Simulation summary

Q: What does r2SCAN give for Ca3Au2Al4 (space group C2/m)?
A: The E_above_hull is 76 meV per atom, the cohesive energy E<sub>c</sub> is 3.60 eV/atom, the N(E<sub>F</sub>) is 0.49 per eV per atom, the bare Sommerfeld coefficient is 10.26 mJ/(mol K²), the calculated density is 4.99 g cm⁻³ and the formation enthalpy with spin-orbit coupling is -0.565 eV/atom.

Q: What does r2SCAN give for Ag<sub>4</sub>CaMg (space group P6/mmm)?
A: The E_above_hull is 78 meV per atom, the cohesive energy E<sub>c</sub> is 2.69 eV/atom, the N(E<sub>F</sub>) is 0.39 per eV per atom, the bare Sommerfeld coefficient is 5.52 mJ/(mol K²) and the calculated density is 6.47 g cm⁻³.

Q: What does PBEsol+DMFT give for AuMoNbTa (space group F-43m)?
A: The γ<sub>el</sub> is 8.304 mJ/(mol K²).

Q: What does r2SCAN give for La<sub>2</sub>Pd<sub>6</sub>Sb (space group C2/m)?
A: The E_above_hull is 55 meV per atom, the cohesive energy E<sub>c</sub> is 4.70 eV/atom, the N(E<sub>F</sub>) is 0.75 per eV per atom, the bare Sommerfeld coefficient is 15.84 mJ/(mol K²), the calculated density is 9.55 g cm⁻³ and the formation enthalpy with spin-orbit coupling is -0.809 eV/atom.

Task: estimate the r2SCAN result for amorphous Ta50N28B22 (remark: a learned potential made the glass).
Answer: N(E<sub>F</sub>) 0.31 per eV per atom and bare band specific-heat coefficient γ<sub>b</sub> 0.88 ×10⁻⁴ k_B/K per atom

Task: estimate the r²SCAN+rVV10 result for Ag3CeCl8 (space group R-3m).
Answer: E_above_hull 43 meV per atom, cohesive energy E<sub>c</sub> 3.33 eV/atom, N(E<sub>F</sub>) 0.61 per eV per atom, bare Sommerfeld coefficient 17.4 mJ/(mol K²) and calculated density 4.10 g cm⁻³

Task: estimate the r2SCAN result for K2MgOs3O12 (space group R-3m).
Answer: E_above_hull 47 meV per atom, cohesive energy E<sub>c</sub> 4.90 eV/atom, N(E<sub>F</sub>) 0.12 per eV per atom, bare Sommerfeld coefficient 5.0 mJ/(mol K²), calculated density 5.41 g cm⁻³ and formation enthalpy with spin-orbit coupling -1.473 eV/atom

Q: What does r²SCAN+rVV10 give for AgAs<sub>2</sub>Br<sub>2</sub>Se<sub>2</sub> (space group C2/m)?
A: The E_above_hull is 70 meV per atom, the cohesive energy E<sub>c</sub> is 2.74 eV/atom, the N(E<sub>F</sub>) is 0.13 per eV per atom, the bare Sommerfeld coefficient is 2.24 mJ/(mol K²) and the calculated density is 5.57 g cm⁻³.

Q: What does r²SCAN+DMFT at 600 K with a fixed double counting give for Co<sub>3</sub>P<sub>4</sub>Y<sub>2</sub> (space group P-4m2)?
A: The magnetic-ion PDOS normalized to the total DOS at the poorer DMFT gap edge (0 when the gap is absent or determined by a wide band) is 0.00 % and the electronic heat capacity coefficient by DMFT is 26.01 mJ/(mol K²).

Q: What does r²SCAN+rVV10 give for Bi<sub>2</sub>SrZr (space group R-3m)?
A: The E_above_hull is 0.0 meV per atom, the cohesive energy E<sub>c</sub> is 4.02 eV/atom, the N(E<sub>F</sub>) is 0.21 per eV per atom, the bare Sommerfeld coefficient is 1.96 mJ/(mol K²), the calculated density is 7.82 g cm⁻³ and the formation enthalpy with spin-orbit coupling is -0.756 eV/atom.

Q: What does PET-OMAD-S (machine-learned potential) give for Hf3ZrC (space group Pm-3m)?
A: The lowest ω<sub>opt</sub>(Γ) (< 0 if imaginary) is 119.1 cm^-1, the linear CTE α<sub>avg</sub> (300 K) is 6.121 ppm/K, the Grüneisen γ(300 K) is 1.222, the C<sub>p</sub>(300 K) is 112.15 J/(mol K) and the entropy (298.15 K) is 168.90 J/(mol K).

Task: estimate the r2SCAN result for Zr2Ru3Al (space group P4/mmm).
Answer: E_above_hull 26 meV per atom, cohesive energy E<sub>c</sub> 6.37 eV/atom, N(E<sub>F</sub>) 0.29 per eV per atom, bare Sommerfeld coefficient 4.14 mJ/(mol K²) and calculated density 8.86 g cm⁻³

Q: What does r²SCAN+rVV10 give for claudetite II (As<sub>2</sub>O<sub>3</sub>)?
A: The lattice vibrational entropy at 50 K is 18.0 J/(mol K), the lattice vibrational entropy at 100 K is 41.5 J/(mol K), the lattice vibrational entropy at 200 K is 83.5 J/(mol K), the lattice vibrational entropy at 298 K is 117.5 J/(mol K), the lattice vibrational entropy at 600 K is 191.5 J/(mol K) and the lattice vibrational entropy at 1000 K is 252.0 J/(mol K).
When As2O3 (P21/c) is measured, the standard entropy is 113.3 J/(mol K) (298.15 K, evaluated compilation).

Q: What does r2SCAN give for Ba<sub>3</sub>Ir<sub>4</sub>Sn<sub>4</sub> (space group I-43m)?
A: The E_above_hull is 0.0 meV per atom, the cohesive energy E<sub>c</sub> is 4.88 eV/atom, the N(E<sub>F</sub>) is 0.64 per eV per atom, the bare Sommerfeld coefficient is 16.6 mJ/(mol K²), the calculated density is 9.80 g cm⁻³ and the formation enthalpy with spin-orbit coupling is -0.542 eV/atom.

Q: What does r2SCAN give for Pu<sub>3</sub>Zn<sub>22</sub> (space group I4<sub>1</sub>/amd)?
A: The E_above_hull is 0.0 meV per atom, the cohesive energy E<sub>c</sub> is 1.92 eV/atom, the N(E<sub>F</sub>) is 0.45 per eV per atom, the bare Sommerfeld coefficient is 26.8 mJ/(mol K²) and the calculated density is 9.01 g cm⁻³.
Experiment gives it a density of 8.71 g/cm³ (X-ray density, X-ray diffraction).

Task: estimate the r²SCAN+rVV10 result for Ag<sub>3</sub>Te<sub>2</sub> (space group P4mm).
Answer: E_above_hull 40 meV per atom, cohesive energy E<sub>c</sub> 2.94 eV/atom, N(E<sub>F</sub>) 0.43 per eV per atom, bare Sommerfeld coefficient 5.10 mJ/(mol K²), calculated density 7.88 g cm⁻³ and formation enthalpy with spin-orbit coupling -0.035 eV/atom